Computed values

compound & space group & measured & functional & remark & average volume per atom [Å³ per atom] \\
\hline
orthorhombic Cs4Ge(P2Se6)2 & Pca21 & volume = 32.01 Å³/atom (293 K, diffraction) & RPBE & it relaxed far from the starting structure & 42.4 \\
orthorhombic Er3Ag3Ga8 & Immm & - & r²SCAN & - & 18.4 \\